Computed values

r2SCAN predicts that cubic V (vanadium metal) [Im-3m, No. 229] has a volume of 13 A^3/atom. Measurements on it find a volume of 13.86 Å³/atom (diffraction).
r2SCAN predicts that orthorhombic Na2SiN2 [Ibam, No. 72] has an energy above the convex hull of 0.0 meV atom⁻¹, an atomisation energy per atom of 4.05 eV atom⁻¹ and a mass density of 2.74 g/cc.
optB86b-vdW predicts that LaAuSe2 [C2/m] (-3% biaxial strain in the (001) plane) has a calculated band gap of 0.7 eV.
r2SCAN gives GaAl3N4 [Pm] a net magnetic moment μ of 0.0 μB per atom.
r2SCAN predicts that U(BH4)3 [Fm-3c] has a net magnetic moment μ of 0.2 μB per atom.
r2SCAN+rVV10 gives a (2 1 1)-oriented cubic Os2TaHf surface [Fm-3m, No. 225] a WF of 4.1 eV.
r2SCAN+rVV10 predicts that Rb(O2)4 [C2/m] has a volume of 15 A^3/atom.
r2SCAN+U predicts that orthorhombic CaMn2O10P2 [Fddd, No. 70] has a number of 3d electrons per manganese atom in filled states of 4.8, an occupied Mn 3d band centre relative to the VBM of -4.61 eV, a number of 3p electrons per phosphorus atom in filled states of 1.0, an occupied P 3p band centre relative to the VBM of -6.88 eV, a number of 2p electrons per oxygen atom in filled states of 5.0 and an occupied O 2p band centre relative to the VBM of -4.25 eV.
LDA gives tetragonal PtTa7 [I4/mmm, No. 139] an electronic density of states near the Fermi level (within about 0.2 eV) of 0.705 states/eV per atom.
r2SCAN predicts that triclinic Pd2Nb5Ta4 [P-1, No. 2] has a plasma frequency of 3.53 eV, an rms Fermi velocity ⟨v_F²⟩^(1/2) of 3.20 ×10⁵ m/s, a resistivity–mean free path product (ρλ) of 13.8 ×10⁻¹⁶ Ω m², a smallest intraband plasma frequency of 3.08 eV, a largest principal plasma frequency of 4.08 eV and a resistivity scaling figure of merit ρλ for the best axis of 10.7 ×10⁻¹⁶ Ω m².
CHGNet 0.3.0 (machine-learned potential) gives tetragonal PdNiPt8 [P4/m, No. 83] (-1.6% (001) biaxial strain) a volume of 15 A^3/atom.
r2SCAN+rVV10 predicts that Fd-3m ScNi2(111) on R-3m Sr3P2O8(0001) (remark: this method failed a lab check: work of separation) has a W_sep of 1.08 J m⁻².
HSE06 + spin-orbit coupling gives hole-type charge carriers in vacancy-ordered double perovskite rubidium hexabromostannate(IV) [Fm-3m, No. 225] a 600 K Seebeck coefficient when doped to 1e+18 carriers per cubic centimeter of 715 uV/K, a 600 K Seebeck coefficient when doped to 1e+19 carriers per cubic centimeter of 517 uV/K, a 600 K Seebeck coefficient when doped to 1e+20 carriers per cubic centimeter of 323 uV/K and a 600 K Seebeck coefficient when doped to 1e+21 carriers per cubic centimeter of 147 uV/K.
r2SCAN+D4 gives trigonal Zr2Hf2C3Cl2 [P-3m1, No. 164] an E_f of -1.5 eV atom⁻¹.
BLYP gives cubic Cu3SbS4 [P-43m, No. 215] (P-43m atomic arrangement) an electronic density of states near the Fermi level (within about 0.4 eV) of 0.327 states/eV per atom.
r2SCAN+rVV10 with HSE06 band edges predicts that Si incorporated on the Ga sublattice in chalcopyrite-ordered In0.5Ga0.5As (remark: further charges may be stable) has an E(+/0) - E_VBM of 0.86 eV and an E_CBM - E(+/0) of 0.00 eV.
r2SCAN gives La4Ru2Zn3 [C2/m] a reflectivity for light of wavelength 450 nm of 53 %, a reflectivity for light of wavelength 550 nm of 51 %, a reflectivity for light of wavelength 633 nm of 54 % and a reflectivity for light of wavelength 650 nm of 54 %.
HSE06 predicts that Cu2Au3Sn [C2/m] (remark: doubtful: it relaxed to a cell whose proportions differ from the given one's by over 8%) has a calculated band gap of 0.0 eV.
r2SCAN+U predicts that monoclinic Mo2CuCaBa2F14 [C2/c, No. 15] has a b-axis hole mass mh,b of 43 mₑ and an a-axis hole mass mh,a of 48 mₑ.
r2SCAN+rVV10 gives triclinic MgCrO4·5H2O [P-1, No. 2] a shear elastic modulus of 17.3 GPa, a Young's modulus (Y) of 44.9 GPa, a Poisson's ratio of 0.30, a mass density of 2.08 g/cc, a B of 35.5 GPa and a universal anisotropic index of 0.75. Experimentally, it has a density of 1.954 g/cm³ (triclinic, from specific gravity).
r2SCAN+rVV10 gives P-6m2 WN(10-12) on Amm2 BaTiO3(100) (remark: this method failed a lab check: work of separation) a W_sep of 2.97 J m⁻².
HSE06 gives hexagonal Nd3NaGeS7 [P63, No. 173] (remark: 4f levels left out) a calculated direct band gap of 3.11 eV.
PBEsol predicts that tetragonal PtScH [P4/mmm, No. 123] has an E_f of -0.8 eV atom⁻¹.
r2SCAN gives orthorhombic V2CaBaO7 [Pnma, No. 62] (at 300 kelvin) a frequency ω at which the normalized cumulative κL of 100 nm grains reaches 50% of 76 cm-1 and a frequency ω at which the normalized cumulative κL of 100 nm grains reaches 90% of 723 cm-1.